Calculated properties

Formula & Space group & System & Theory & Remark & Result & experimental value \\
\hline
D019 WCo3 & P63/mmc & +2.4% biaxial strain in the (0001) plane & r²SCAN & doubtful & volume 11.7 Å³ per atom & unstrained WCo3 (P63/mmc): volume 11.69 Å³/atom (diffraction) \\
Na$_{2}$MnP$_{2}$O$_{7}$ & No. 2 & - & r2SCAN+U & - & energy above hull 3 meV/atom; density 3.15 g/cm³ & - \\
CdSiO$_{3}$ & No. 148 & - & GGA-PBEsol & - & static permittivity 12.4 & - \\
orthorhombic Pb$_{2}$OClF(010) deposited on tetragonal AlInP$_{2}$(112) [zincblende (110)], fit 4 & - & - & r2SCAN+rVV10 with HSE06 band edges & - & valence offset (film less substrate) -1.76 eV; conduction offset (film less substrate) -0.612 eV & - \\
CaAuAs & No. 186 & - & PET-MAD-S 1.6 (machine-learned potential) & doubtful & lowest optical phonon at the zone centre (negative if imaginary) 26.68 cm⁻¹ & - \\
Ac$_{3}$Bi$_{2}$Te & No. 71 & - & r2SCAN+rVV10 & - & interband ε2 (0.5 eV) 0.86; interband ε2 (0.75 eV) 0.28; interband ε2 (1 eV) 0.15; interband ε2 (1.25 eV) 0.10; interband ε2 (1.5 eV) 0.55; interband ε2 (2 eV) 6.3 & - \\
4H-SiC & - & S$_{C}$-Ge$_{Si}$ complex & HSE & - & binding energy (positive if they attract) (Ge_Si(0) + S_C(+2) → Ge_Si–S_C(+2)) -0.07 eV; binding energy (positive if they attract) (Ge_Si(0) + S_C(+1) → Ge_Si–S_C(+1)) -0.08 eV; binding energy (positive if they attract) (Ge_Si(0) + S_C(0) → Ge_Si–S_C(0)) -0.07 eV & - \\
Ag$_{5}$SbTe$_{6}$ & No. 12 & - & r2SCAN+rVV10 & - & mean Bader basin volume (Ag) 19.8 Å³; mean Bader basin volume (Sb) 23.8 Å³; mean Bader basin volume (Te) 30.2 Å³ & - \\
amorphous Si61Ti18P14Zr7 oxide & - & - & r2SCAN+rVV10 & a learned potential made the glass & electronic dielectric constant 2.63; static dielectric constant 5.89 & - \\
Ni$_{9}$Ga$_{2}$Ge & No. 123 & - & r²SCAN & - & shear modulus 100 GPa; Young's modulus 259 GPa; Poisson ratio 0.29; density 9.26 g/cm³; hydrostatic bulk modulus 207 GPa; universal anisotropy index 0.53 & - \\
Ba2AlNbO6 & Fm-3m & - & r²SCAN & - & elastic constant (C11) 269 GPa; elastic constant (C12) 128 GPa; elastic constant (C44) 137 GPa & - \\
Co2P-type MnFeP & - & double counting: fixed, bands: r2scan, kelvin: 600 & r2SCAN+DMFT at 600 K with a fixed double counting & - & magnetic ions' share of the states at the poorer edge of the gap by DMFT, taken as 0 if there is no gap or a wide band sets it 0.00 % & - \\
Y$_{2}$CdGe$_{2}$ & No. 127 & - & r²SCAN & - & bulk modulus 80 GPa & - \\
BaSr$_{2}$Ga$_{4}$ & No. 71 & - & r²SCAN & - & states at the Fermi level 0.75 per eV per atom & - \\
BaCa$_{3}$Si$_{10}$O$_{6}$N$_{12}$ & No. 1 & - & r²SCAN & - & largest Pockels coefficient 1.53 pm/V; largest n3r 10.8 pm/V; largest n3r over the permittivity along the field 1.07 pm/V & - \\
CuGaAl2PN5 & P1 & - & r²SCAN & - & volume 10.3 Å³ per atom & - \\